{"compound": "RuOCl2", "space_group": "Immm, No. 71", "system": "at 600 K", "method": "r²SCAN+rVV10", "remark": "These force constants put the top of the spectrum at 860 cm⁻¹, where frozen waves give 912, so the fit is doubtful", "lattice thermal conductivity [W/(m K)]": 21, "isotopically pure lattice thermal conductivity [W/(m K)]": 22, "lattice thermal conductivity in 100 nm grains [W/(m K)]": 14, "lattice thermal diffusivity [mm²/s]": 9.6, "isochoric heat capacity [MJ/(m³ K)]": 2.16, "heat capacity weighted anharmonic linewidth percent of frequency": 1.5}
{"compound": "Rb3LaPu2S6", "space_group": "C2/m, No. 12", "method": "r²SCAN+rVV10", "magnetisation [T]": 0.33}
{"compound": "LaAuAl4Ge2", "space_group": "R-3m", "method": "r²SCAN", "shear modulus [GPa]": 52.1, "Young's modulus [GPa]": 131, "Poisson ratio": 0.25, "density [g/cm³]": 5.87, "hydrostatic bulk modulus [GPa]": 88.4, "universal anisotropy index": 0.31}
{"compound": "SnSiTe3", "space_group": "P-31m, No. 162", "method": "HSEsol", "density of states within about 0.4 eV of the Fermi level [states/eV per atom]": 0.294}
{"compound": "CeNi9In2", "space_group": "P4/mbm, No. 127", "method": "r²SCAN", "calculated band gap [eV]": 0.0, "measured": "band gap 0 eV (a metal, no gap)"}
{"compound": "Sn4TiS4Se6", "space_group": "P3m1, No. 156", "method": "PET-OMat-S+D3(BJ) (machine-learned potential)", "elastic constant C44 [GPa]": 8.56, "Poisson's ratio (Hill average)": 0.290}
{"compound": "Ag2SiTe3", "space_group": "Cmc21, No. 36", "method": "r²SCAN+rVV10 and r²SCAN", "largest shear thickness coupling k2 [%]": 0.2, "largest clamped film e31f [C/m²]": 0.09, "largest harvesting figure [GPa]": 0.1}
{"compound": "Ac2Zn6Si3", "space_group": "P-62m", "method": "r²SCAN", "formation energy [eV/atom]": -0.4}
{"compound": "BiVO3F", "space_group": "P21/c, No. 14", "method": "r²SCAN+U", "nearest neighbours (V–O) [Å]": 1.66, "nearest neighbours (V–F) [Å]": 1.99, "nearest neighbours (Bi–O) [Å]": 2.14}
{"compound": "MgGeTeO6", "space_group": "P312, No. 149", "system": "temperature: 300", "method": "r²SCAN", "lattice thermal conductivity along c at 300 K by the Boltzmann equation in r2SCAN [W/(m K)]": 7.06}
{"compound": "RaSe2", "space_group": "C2/c, No. 15", "method": "r²SCAN+rVV10", "electron mass (along a) [m_e]": 0.14, "electron mass (along b) [m_e]": 0.52, "electron mass (normal to the ab plane) [m_e]": 16}
{"compound": "BaYCuSe3", "space_group": "Cmcm, No. 63", "system": "H interstitial defect (H_i), in the growth that favours it most", "method": "r²SCAN+rVV10 with HSE06 band edges", "remark": "further charges may be stable", "formation energy with Fermi level in mid gap [eV]": 1.89}
{"compound": "hexagonal LaSeF(10-10) grown on monoclinic Al2O3(100)", "method": "r²SCAN+rVV10", "work of separation [J/m²]": 0.492, "shortest distance across [Å]": 1.85, "interface dipole [eV]": -0.156}
{"compound": "Li4P2O7", "space_group": "P21/c, No. 14", "method": "r²SCAN", "distance to the next valence band [eV]": 0.00}
{"compound": "Ba5Mg19Si12", "space_group": "P-62m, No. 189", "method": "r²SCAN", "nearest neighbours (Mg–Si) [Å]": 2.59, "nearest neighbours (Ba–Si) [Å]": 3.45}
{"compound": "Nb2Mn", "space_group": "I4/mcm, No. 140", "method": "GGA-PBEsol", "volume [Å³/atom]": 16}
{"compound": "GeSiO4", "space_group": "I-4", "system": "(112) surface, ending in O over GeSi, from the bulk band edges", "method": "HSE", "surface electron affinity [eV]": 3.0}
{"compound": "Y2Co3", "space_group": "Cmce, No. 64", "method": "r²SCAN", "largest spin moment within a sphere [μB]": 1.81, "best other order less best altermagnet [meV per magnetic atom]": -191}
{"compound": "EuC2", "space_group": "I4/mmm, No. 139", "method": "r²SCAN", "log moment slope with log volume": 0.08, "hydrostatic bulk modulus [GPa]": 56.3}
{"compound": "CsEuS2", "space_group": "P63/mmc, No. 194", "method": "r²SCAN+rVV10", "mean interband ε2 from 800 to 2500 nm": 2.1}
{"compound": "HfN(100)/single-layer PtTe2 junction", "method": "r²SCAN+rVV10 with HSE06 band edges", "remark": "the sheet didn't stay whole; this method failed a lab check: a barrier's change between two contacts, against spectra", "electron barrier [eV]": 0.712, "hole barrier [eV]": -0.0611}
{"compound": "tetragonal Ni2B(110) grown on tetragonal MnPd(110)", "method": "r²SCAN+rVV10", "work of separation [J/m²]": 3.63, "shortest distance across [Å]": 2.29, "contact potential [eV]": 0.93}
{"compound": "MoSi2-type TaNi2(001) grown on tetragonal InGaSb2(001) [zincblende (100)]", "method": "r²SCAN+rVV10", "shortest distance across [Å]": 2.51, "interface dipole [eV]": 1.05}
{"compound": "C16H16N4O", "space_group": "P-1", "method": "r²SCAN+rVV10", "field gradient Vzz (O) [×10²¹ V/m²]": -12.1, "field gradient's asymmetry (O)": 0.98, "quadrupole coupling size (O) [MHz]": 7.50, "highest NQR line (O) [MHz]": 1.99}